DFT results

According to r2SCAN+D3(BJ), triclinic VZr₂Se₃S₃ (P1) has an average volume per atom of 23 Å3/atom.
According to DFT (r2SCAN), trigonal Ba₂RhAgIn₆ intermetallic (P3̄m1) has an interband part of Im ε(ω) at a photon energy of 3 eV of 12 and an interband part of Im ε(ω) at a photon energy of 5 eV of 4.4.
According to r2SCAN shifted to the HSE06 gap, Rb2BiWO4(PO4) (Ibca) has a n_a(589 nm) of 1.81, a b-axis refractive index at 589 nm of 1.84 and a refractive index along the c axis at 589 nm of 1.80.
According to r2SCAN+rVV10 and HSE06, hexagonal Eu₄OCl₆ (P6₃mc) (remark: signs depend on the cell's orientation) has a piezoelectric strain coefficient d15 of 4.2 pC/N, a piezoelectric strain coefficient d31 of 2.3 pC/N and a piezoelectric strain coefficient d33 of -6.0 pC/N.
At the DFT (r2SCAN) level, tetragonal FeNi₂ intermetallic (I4₁/amd) shows a spontaneous magnetization of 1.57 T and a P(E_F) of -71 %. Experiment gives FeNi2 (alloy, Fm-3m) a saturation moment per atom of 1.444 μB (2 K, SQUID).
According to DFT (r2SCAN), Y2ZnGa9 (P4/mmm) has an Y 4d electron count per atom (filled states) of 2.4, an Y 4d-band center vs. E_F (occupied states) of -2.76 eV, a Zn 3d electron count per atom (filled states) of 9.9, a Zn 3d-band center vs. E_F (occupied states) of -8.02 eV, a Ga 4s electron count per atom (filled states) of 1.2 and a Ga 4s-band center vs. E_F (occupied states) of -6.03 eV.
At the r2SCAN+rVV10 level, orthorhombic yttrium scandium antimonide Y₃ScSb₄ (Cmmm) shows a R(450 nm) of 39 %, a R(550 nm) of 40 %, a R(633 nm) of 41 % and a R(650 nm) of 41 %.
At the DFT (r2SCAN) level, YMn2Ga2C (P4/mmm) shows an Y 4d contribution to N(E_F) in states per eV per Y atom of 0.38, a Mn 3d contribution to N(E_F) in states per eV per Mn atom of 0.44, a Ga 4s contribution to N(E_F) in states per eV per Ga atom of 0.051, a Ga 4p contribution to N(E_F) in states per eV per Ga atom of 0.15 and a C 2p contribution to N(E_F) in states per eV per C atom of 0.18.
According to PBE+D3, CaCu5-type LaNi₅ has an isotropic modulus of rigidity of 66.1 GPa, an effective isotropic Young modulus Y of 173 GPa, an isotropic Poisson ratio ν of 0.306, a second-order elastic constant C11 of 223 GPa, a second-order elastic constant C12 of 115 GPa and a second-order elastic constant C13 of 94.1 GPa. When it is measured, the shear modulus is 55.5 GPa (single crystal), the Young's modulus is 162.8 GPa (0 K, resonant ultrasound), the Poisson's ratio is 0.31 (ultrasound), the C11 is 190 GPa (hexagonal), the C12 is 96.9 GPa (hexagonal) and the C13 is 84.8 GPa (hexagonal).
At the DFT (r2SCAN) level, orthorhombic Sr₂BN₂F (Pnma) (calculated at 600 K) shows a median mean free path of heat-carrying phonons of 6.7 nm, a median speed of heat-carrying phonons of 2.4 km s⁻¹ and a median lifetime of heat-carrying phonons of 2.7 ps.
At the r2SCAN + spin-orbit coupling level, holes in triclinic Cu₂ZnSnSe₃S (P1) (remark: The undoped crystal's own electrons and holes change the coefficient by 10 μV/K or more up to 10¹⁸ per cm³ at 300 K, up to 10¹⁹ at 600 K and up to 10²⁰ at 900 K, and the second set's often at heavier doping and lower temperature too. Those values, of which some even have their sign reversed, hang on the gap, and on giving electrons and holes the same relaxation time. r2SCAN usually makes a gap too narrow. HSE06 gives these bands a gap of 0.86 eV) shows a Seebeck coefficient (1e+18 cm⁻³ doping, 900 K) of -79 μV K⁻¹, a Seebeck coefficient (1e+19 cm⁻³ doping, 900 K) of 7 μV K⁻¹, a Seebeck coefficient (1e+20 cm⁻³ doping, 900 K) of 295 μV K⁻¹ and a Seebeck coefficient (1e+21 cm⁻³ doping, 900 K) of 160 μV K⁻¹.
According to PBEsol+DMFT, orthorhombic barium iron nickel phosphide BaFeNiP₂ (F222) has a largest screened d-shell local moment in the paramagnetic phase of 0.679 μ_B, a largest instantaneous d-shell moment m_inst of 1.832 μ_B and a quasiparticle mass enhancement of 1.560.
According to hybrid DFT (HSE06), AgZn2GaSe4 (I-42m) (-2.4% uniaxial strain along [110]) has a lowest zone-center optical phonon frequency (negative if imaginary) of 48.21 cm⁻¹.
According to DFT (r2SCAN), rhombohedral Sc₃Ni₇Al₂ intermetallic (R3̄m) has an abs. cross section per particle volume (small sphere in water, 400–700 nm) of 19 μm²/μm³ and an abs. cross section per particle volume (small sphere in water, 700–1350 nm) of 3.9 μm²/μm³.
At the r2SCAN with HSE06 band edges level, an O vacancy defect (Vac_O) in monoclinic lanthanum zinc palladium oxide La₂ZnPdO₆ (P2₁/c) (4e site (0.34, 0.21, 0.05)) shows a number of unpaired electrons (q = +2) of 0.00, a number of unpaired electrons (q = +1) of 1 and a number of unpaired electrons (q = 0) of 0.00.
At the DFT (r2SCAN) level, orthorhombic yttrium aluminum silicide Y₂Al₃Si (Pmm2) shows a DOS at the Fermi level of 0.37 per eV per atom.
According to DFT (r2SCAN), orthorhombic Zn₂SnSiN₄ (Pmn2₁) has a constant-volume specific heat capacity at 298 K of 0.415 J/g·K.
According to DFT (r2SCAN), a tetragonal Ag₃SbS₄(001) slab (I4̄2m) (top layer a half layer of Ag, then 2 S) has a γ_surf of 0.2 J/m^2.
According to DFT (r2SCAN), monoclinic Sc₃AsSe (P2₁/m) has an elastic stiffness constant C46 of -5.0 GPa.
At the rVV10 level, α-TiPt shows a formation energy per atom of -0.9 eV atom⁻¹.
According to DFT (r2SCAN), orthorhombic titanium boride Ti₃B₄ (Immm) has an α_V/3 at 100 K of 1.2 ×10⁻⁶ K⁻¹, an α_V/3 at 200 K of 3.9 ×10⁻⁶ K⁻¹, an α_V/3 at room temperature of 5.6 ×10⁻⁶ K⁻¹, an α_V/3 at 400 K of 6.5 ×10⁻⁶ K⁻¹, an α_V/3 at 500 K of 7.1 ×10⁻⁶ K⁻¹ and an α_V/3 at 700 K of 7.7 ×10⁻⁶ K⁻¹.
According to DFT (PBEsol), rhombohedral scandium gold oxide ScAuO₂ (R3̄m) has an average volume per atom of 13 Å3/atom.
According to DFT (r2SCAN), tetragonal magnesium beryllium lead arsenide MgBePb₂As₄ (I4̄) has a ρ of 5.937 g/cm^3, a mean nearest-neighbour distance of 2.432 Å, a cell length a of 5.885 Å, a c-axis lattice parameter of 12.07 Å and a ⟨d⟩ from the Pb site to its 4 NNs of 2.728 Å.
According to r2SCAN+rVV10, triclinic C₂₈H₁₈Cl₆ (P1̄) has a calculated electronic band gap of 3.7 eV.
According to DFT-LDA, hexagonal zinc telluride ZnTe (P6₃/mmc) (NiAs-type starting geometry) has an average volume per atom of 22 Å3/atom. Experiment gives ZnTe (F-43m) a volume of 28.22 Å³/atom (diffraction).
According to DFT (PBEsol), hexagonal V₃Nb₃Ge₂Si (P6̄2m) has an optical reflectivity at a wavelength of 589 nm of 54.36 %, an index of refraction at 589 nm of 3.445, a k (589 nm) of 3.230, an index of refraction at 193 nm of 1.767 and a k (193 nm) of 2.214.
According to DFT (r2SCAN), cubic Y₂IrCu intermetallic (Fm3̄m) has a formation energy per atom of -0.6 eV atom⁻¹.
At the DFT (r2SCAN) level, tetragonal lanthanum magnesium palladium silicide La₂MgPd₄Si₃ (P4̄m2) shows a La 5d contribution to N(E_F) in states per eV per La atom of 0.62, a La 4f contribution to N(E_F) in states per eV per La atom of 0.069, a Pd 4d contribution to N(E_F) in states per eV per Pd atom of 0.23 and a Si 3p contribution to N(E_F) in states per eV per Si atom of 0.46.
At the optB86b-vdW level, half-Heusler HfCoSb (F-43m) shows an average volume per atom of 18 Å3/atom.
According to TM, triclinic Ti₄S₆TeSe (P1) (remark: doubtful: it includes the strain energy of another functional's geometry) has a formation energy per atom of -1.2 eV atom⁻¹.
At the r2SCAN+rVV10 level, orthorhombic BaCeCuTeSe₂ (Cmcm) shows a calculated electronic band gap of 0.6 eV.
At the DFT (r2SCAN) level, stillwellite-type CaBPO₅ shows an in-plane (ab) electron effective mass of 0.57 m₀ and an electron mass parallel to the c-axis of 0.49 m₀.